Simulation summary

α-calcium fluoride (CaF2), fluorite (C1) input geometry
functional: r2SCAN meta-GGA
lowest zone-centre optic mode frequency (negative when imaginary): 272.8 cm^-1
mean coefficient of linear thermal expansion at T = 300 K: 16.48 ppm/°C
Grüneisen parameter at 300 K: 1.689
C$_p$(300 K): 66.63 J/(mol K)
S_298.15: 66.57 J/(mol K)
measured: linear thermal expansion coefficient 19 10⁻⁶/K (293 K), Grüneisen parameter 1.83 (298 K), heat capacity 68.7 J/(mol K) (300 K), standard entropy 68.6 J/(mol K) (fluorite, 298.15 K)

CaIrO3-type magnesium metasilicate (MgSiO3)
functional: DFT (PBEsol)
lowest zone-centre optic mode frequency (negative when imaginary): 208.8 cm^-1
mean coefficient of linear thermal expansion at T = 300 K: 8.592 ppm/°C
Grüneisen parameter at 300 K: 1.649
C$_p$(300 K): 82.65 J/(mol K)
S_298.15: 57.80 J/(mol K)
measured: MgSiO3 (Pbca): standard entropy 66.25 J/(mol K) (298.15 K, evaluated compilation); MgSiO3 (enstatite, Pbca): Grüneisen parameter 1.23 (300 K); MgSiO3 (phase not stated): linear thermal expansion coefficient 10.8 10⁻⁶/K (298 to 1273 K, mean), heat capacity 82 J/(mol K) (298 K)

InAlPAs in P-4m2
functional: PET-OMAD-S (machine-learned potential)
lowest zone-centre optic mode frequency (negative when imaginary): 54.16 cm^-1
mean coefficient of linear thermal expansion at T = 300 K: 3.443 ppm/°C
Grüneisen parameter at 300 K: 0.449
C$_p$(300 K): 89.76 J/(mol K)
S_298.15: 121.60 J/(mol K)

LuCuSe2 in C2/m
functional: PET-OMAD-S (machine-learned potential)
lowest zone-centre optic mode frequency (negative when imaginary): 48.95 cm^-1
mean coefficient of linear thermal expansion at T = 300 K: 16.76 ppm/°C
Grüneisen parameter at 300 K: 1.395
C$_p$(300 K): 98.44 J/(mol K)
S_298.15: 163.60 J/(mol K)

SnPtTe4 in Imma
functional: DFT (PBEsol)
lowest zone-centre optic mode frequency (negative when imaginary): 25.39 cm^-1
mean coefficient of linear thermal expansion at T = 300 K: 1.261 ppm/°C
Grüneisen parameter at 300 K: 0.066
C$_p$(300 K): 147.72 J/(mol K)
S_298.15: 272.76 J/(mol K)

Mo3 Pb1 in Pm-3n
functional: PET-OMAD-S (machine-learned potential)
lowest zone-centre optic mode frequency (negative when imaginary): 80.48 cm^-1
mean coefficient of linear thermal expansion at T = 300 K: 7.543 ppm/°C
Grüneisen parameter at 300 K: 2.113
C$_p$(300 K): 95.52 J/(mol K)
S_298.15: 130.32 J/(mol K)

Ag2 Au1 in Immm
functional: DFT (PBEsol)
lowest zone-centre optic mode frequency (negative when imaginary): 81.53 cm^-1
mean coefficient of linear thermal expansion at T = 300 K: 15.59 ppm/°C
Grüneisen parameter at 300 K: 2.633
C$_p$(300 K): 76.23 J/(mol K)
S_298.15: 129.57 J/(mol K)

NbVW2 in Fm-3m
functional: PET-OMAD-S (machine-learned potential)
lowest zone-centre optic mode frequency (negative when imaginary): 138.9 cm^-1
mean coefficient of linear thermal expansion at T = 300 K: 5.917 ppm/°C
Grüneisen parameter at 300 K: 1.589
C$_p$(300 K): 94.08 J/(mol K)
S_298.15: 126.24 J/(mol K)